Simulation summary

BaSrSi<sub>4</sub>O<sub>4</sub>N<sub>4</sub> in P1, No. 1 was studied in DFT-HSE06, where its calculated band gap equals 5.78 eV.
Within GW (G0W0 from r2SCAN), Rb3Er(PO4)2 in P-3m1 (remark: 4f levels left out) is found to have a calculated band gap of 8.03 eV.
Within DD-RSH-CAM with spin-orbit coupling, rock-salt SrSe in Fm-3m (on the r2SCAN+rVV10 structure) is found to have a calculated band gap of 3.58 eV. As measured, it has a band gap of 3.81 eV (NaCl structure, 2 K, indirect, X-Gamma).
Sr2CrTaO6 in I4/m was studied in DFT-HSE06, where its calculated band gap equals 3.94 eV.
Within DFT-r2SCAN, OsAsSe in P21/c is found to have a calculated band gap of 1.06 eV.
Within DFT-HSE06, Ni<sub>2</sub>In<sub>2</sub>Sb in P-3m1, No. 164 is found to have a calculated band gap of 0.00 eV.
Within DFT-HSE06, RbLa3F10 in Fm-3m is found to have a calculated band gap of 8.72 eV.
ilmenite-type ZnSnO<sub>3</sub> was studied in vdW-DF-cx, where its calculated band gap equals 1.54 eV. Experimentally, it has an optical gap of 3.7 eV (at an unstated temperature, by optical absorption).
Within DFT-HSE06, Sr<sub>4</sub>RhTi<sub>3</sub>O<sub>12</sub> in C2/m, No. 12 is found to have a calculated band gap of 0.71 eV.
Within DFT-HSE06, Na<sub>2</sub>O in Fm-3m, No. 225 is found to have a calculated band gap of 3.50 eV.
Within r2SCAN+U, BiFeO<sub>3</sub> in R-3c, No. 167 is found to have a calculated band gap of 2.06 eV.
Within DFT-HSE06, Mg<sub>2</sub>PbZnSe<sub>4</sub> in I-42m, No. 121 (on the lattice of Mg2HgZnSe4) is found to have a calculated band gap of 1.86 eV.
CsRbLi<sub>2</sub>Te<sub>2</sub> in P4mm, No. 99 was studied in PBE0, where its calculated band gap equals 3.63 eV.
NaAgCeCl<sub>6</sub> in P-31c, No. 163 was studied in r2SCAN+rVV10, where its calculated band gap equals 0.82 eV.
Within DFT-HSE06, Ba<sub>2</sub>Mg<sub>12</sub>Si<sub>7</sub> in P-3, No. 147 is found to have a calculated band gap of 0.45 eV.
YAu2SnAl in P4/nmm was studied in MS-B86bl, where its calculated band gap equals 0.00 eV.